Simulation summary

crystal	space group	case	method	cell volume per atom [Å3/atom]	expt.
tetragonal ordered ZrIn0.5Al0.5	No. 123	-	LDA	19.4	-
triclinic Na2Ni3O5	No. 2	-	r²SCAN+U	9.6	-
Cu2CdGeSeS3	Pmn21	-	HSE06	20.9	-
monoclinic HfTa2Nb2	No. 12	-	LDA	17.7	-
tetragonal Ta3Ir4Al	No. 123	-	r2SCAN	15.2	-
trigonal InCdBiBr6	No. 149	-	PET-OMAD-S (machine-learned potential)	34.9	-
monoclinic TaMoSe2S2	No. 13	-	r2SCAN	21.1	-
trigonal V2ZnSn2	No. 156	-	r2SCAN	19.3	-
HfZrAsP	P-6m2	-	PBEsol	18.6	-
tetragonal Mg2Y2CuAu3	No. 107	-	PET-MAD-S 1.6 (machine-learned potential)	20.0	-
orthorhombic cerium ditelluride (CeTe2)	No. 71	-	r²SCAN+rVV10	32.3	-
tetragonal Hf5WZn2	No. 139	-	r²SCAN+SOC	19.1	-
rhombohedral KInC2O6	No. 148	-	PET-MAD-S 1.6 (machine-learned potential)	13.2	-
tetragonal B2PAs	No. 115	-	PBEsol	12.6	-
orthorhombic BeCu2PbSe4	No. 42	-	MACE-MPA-0 (machine-learned potential)	22.8	-
tetragonal BaSr2Pd2	No. 127	-	r2SCAN	31.3	-
orthorhombic Bi5As4Se	No. 71	-	PET-OMat-S (machine-learned potential)	27.8	-
α-samarium	-	-	r2SCAN	34.5	volume 33.12 Å³/atom (diffraction)
CdAu5P	P4/mmm	-	PBEsol+D3(BJ)	17.2	-
hexagonal La6InGa2	No. 189	-	PET-OMat-S (machine-learned potential)	31.5	-
RbLaPbF6	P3	-	PBEsol	15.9	-
C22H40N10O8	P-1	-	r²SCAN+rVV10	8.5	-
anatase-type zirconium oxide	-	+2.4% isotropic strain within the (110) plane	PBEsol	14.4	unstrained ZrO2 (P21/c): volume 11.73 Å³/atom (298 K, diffraction)
rhombohedral K3Tl3SnO8	No. 166	-	r2SCAN	16.4	-
orthorhombic ordered Na2CuP0.5Sb0.5	No. 38	-	PBEsol	21.7	-
CaGa2Br8	C2/m	-	r²SCAN+rVV10	32.8	-
Cd5S4Se	R3m	at 4 GPa	r2SCAN	24.5	-
monoclinic cesium nitrite (CsNO2)	No. 5	-	SevenNet-0+D3(BJ) (machine-learned potential)	24.4	-
monoclinic Ru2Ag3As5	No. 12	-	r²SCAN+rVV10	17.6	-
hexagonal Sr5Al5Sb	No. 187	-	r2SCAN	28.8	-
trigonal ordered In0.5Al0.5P0.5As0.5	No. 156	uniaxial [1-100] strain of -3%	HSE06	23.8	-
tetragonal HfZn3	No. 139	-	PET-OMAD-S (machine-learned potential)	15.6	-